crystal & symmetry & theory & result & lab value \\
\hline
zirconium silicon telluride (ZrSiTe) & P4/nmm, #129 & r2SCAN+rVV10, harmonic & phonon cutoff frequency from r2SCAN 340 cm⁻¹; largest imaginary phonon frequency from dispersion-corrected r2SCAN (given as negative, 0 if none) 0 cm⁻¹; frequency of the lowest-lying optic mode at the Brillouin-zone centre (r²SCAN, imaginary taken as negative) 74 cm⁻¹; constant-volume heat capacity at 298 K (r2SCAN, harmonic approximation) 69.0 J/(mol K) & - \\
1T-zirconium(IV) telluride (ZrTe2) & P$\bar{3}$m1, #164 & r2SCAN+D4, harmonic & phonon cutoff frequency from r2SCAN 223 cm⁻¹; r2SCAN ZPE 20.9 meV/atom; largest imaginary phonon frequency from dispersion-corrected r2SCAN (given as negative, 0 if none) 0 cm⁻¹; constant-volume heat capacity at 298 K (r2SCAN, harmonic approximation) 72.9 J/(mol K) & heat capacity 74.1 J/(mol K) (298.15 K, low-temperature calorimetry) \\